Calculated properties

| Compound | Symmetry | System | experimental value | Method | Remark | Result |
|---|---|---|---|---|---|---|
| Hg3ZnSeSTe2 | P3m1 | 1 + 1 superlattice | - | MACE-MPA-0+D3(BJ) (machine-learned potential) | - | modulus of rigidity (Hill average) 12.15 GPa; Hill-averaged Young's modulus 33.50 GPa; c<sub>11</sub> 62.62 GPa; c<sub>12</sub> 39.27 GPa; c<sub>13</sub> 32.78 GPa; c<sub>33</sub> 79.30 GPa |
| CdGaSbSe | R3m | - | - | DFT (PBEsol) | without LO-TO splitting | highest optical phonon frequency at Γ 222 cm^-1 |
| L12 ScIr<sub>3</sub> | Pm-3m | (100)-oriented surface, ScIr-terminated, with 2 Ir beneath | - | r2SCAN meta-GGA | - | WF 4.45 eV |
| orthorhombic KAuO<sub>2</sub> (potassium gold oxide) | Cmcm | -1.5% biaxial strain in the (001) plane | unstrained KAuO2 (Pmmm): volume 15.75 Å³/atom (diffraction) | optPBE-vdW | - | atomic volume 19.0 Å3/atom |
| monoclinic Na<sub>3</sub>MgCo<sub>2</sub>O<sub>6</sub> (sodium magnesium cobalt oxide) | C2 | - | - | r2SCAN+U | - | formation energy from the elements -1.74 eV atom⁻¹ |
| cubic CaNiSi (calcium nickel silicide) | P2<sub>1</sub>3 | - | - | r2SCAN meta-GGA | - | average Bader charge of Ca 1.38 e; average Bader charge of Ni -1.16 e; average Bader charge of Si -0.22 e |
| monoclinic LaCuH<sub>4</sub> (lanthanum copper hydride) | P2<sub>1</sub>/m | - | - | r2SCAN meta-GGA | - | number of electrons in occupied 1s states per H atom 1.2; band center ε_1s − E<sub>F</sub> of occupied H states -5.91 eV |
| cubic intermetallic MnCo<sub>2</sub>In | Fm-3m | - | - | WC | - | mean density of states in a window of roughly ±0.2 eV centred on E<sub>F</sub> 0.996 states/eV per atom; ⟨v<sub>F</sub>⟩ 1.893 10⁵ m/s; spin polarization P close to the Fermi level 10.11 %; highest spin moment of any atom 2.994 μ_B |